DFT results

[r2SCAN+rVV10] SnBa2SbS5 (Cmc2_1, #36): mean Bader basin volume (Ba) = 26.4 Å³, mean Bader basin volume (Sn) = 19.7 Å³, mean Bader basin volume (Sb) = 22.5 Å³, mean Bader basin volume (S) = 29.9 Å³
[LDA] LaScO3 (P-6m2), neutral Sc-on-La antisite, 45-atom cell: computed widest gap near the Fermi level = 1.195 eV, computed gap between filled and empty levels = 1.195 eV [lab value: undoped LaScO3 (Pnma): band gap = 6.0 eV (onset of optical conductivity)]
[r2SCAN+rVV10] Tl3U3ZrS8 (thallium uranium zirconium sulfide) (R-3m, #166): states at the Fermi level per eV per atom of its element (Tl 6s) = 0.001, states at the Fermi level per eV per atom of its element (Tl 6p) = 0.016, states at the Fermi level per eV per atom of its element (U 6d) = 0.12, states at the Fermi level per eV per atom of its element (U 5f) = 0.54, states at the Fermi level per eV per atom of its element (Zr 4d) = 0.27, states at the Fermi level per eV per atom of its element (S 3p) = 0.037
[r2SCAN] pyrochlore lanthanum hafnate, (331) facet: surface energy = 1.3 J/m2
[r2SCAN] La2Zn3Al5 (P-4m2): resistivity times mean free path along worst axis = 47.1 ×10⁻¹⁶ Ω m²
[MACE-MPA-0 (machine-learned potential)] Ce2MnRuSi2 (P-4m2): volume = 20 Å³/atom
[r2SCAN+rVV10] CsPb2HgBr8 (P-1): formation energy = -1.0 eV/atom
[r2SCAN] EuTa2N4 (Cmcm): sizes of spin moments (with spin-orbit coupling, Eu) = 6.35 μB
[r2SCAN with HSE06 band edges] cubic barium zirconate (Pm-3m, #221), Zr(i) (remark: further charges may be stable): unpaired electrons (charge +4) = 0.00, unpaired electrons (charge +3) = 1, unpaired electrons (charge 0) = 2, unpaired electrons (charge -1) = 3, unpaired electrons (charge -2) = 0.00
[r2SCAN] Ho-Hg compound HoHg2 (P6/mmm, #191): shear modulus = 33.8 GPa, Young's modulus = 88.5 GPa, Poisson ratio = 0.31, density = 13.4 g/cm³, hydrostatic bulk modulus = 72.8 GPa, universal anisotropy index = 0.34
[HSE06] InAl2BN4 (P-42m), +1% biaxial strain in the (001) plane: computed band gap = 3.2 eV
[HSE06] CaCdTi4O8 (calcium cadmium titanium oxide) (Amm2, #38): formation energy = -2.8 eV/atom
[r2SCAN] PX-phase lead titanate: electron density of states mass = 1.3 m_e, effective density of conduction states at 300 K = 3.8e+19 per cm³, distance to the next conduction band = 0.64 eV, hole mass = 1.2 m_e, hole density of states mass = 1.2 m_e, effective density of valence states at 300 K = 3.5e+19 per cm³
[r2SCAN+rVV10] TaN (100) (Fm-3m)/Si3N4 (10-10) (P31c) junction (remark: this method failed a lab check: work of separation): work of separation = 2.75 J/m²
[TASK] tin monoxide (SnO) (Pmn2_1, #31), shear strain of +5.4% between the [001] and [010] directions: hole mass (harmonic mean over directions) = 0.732 m_e
[r2SCAN] SrCa3S4 (Cmmm), at 300 K: median free path (heat carriers) = 41 nm, median speed (heat carriers) = 3.2 km/s, median lifetime (heat carriers) = 14 ps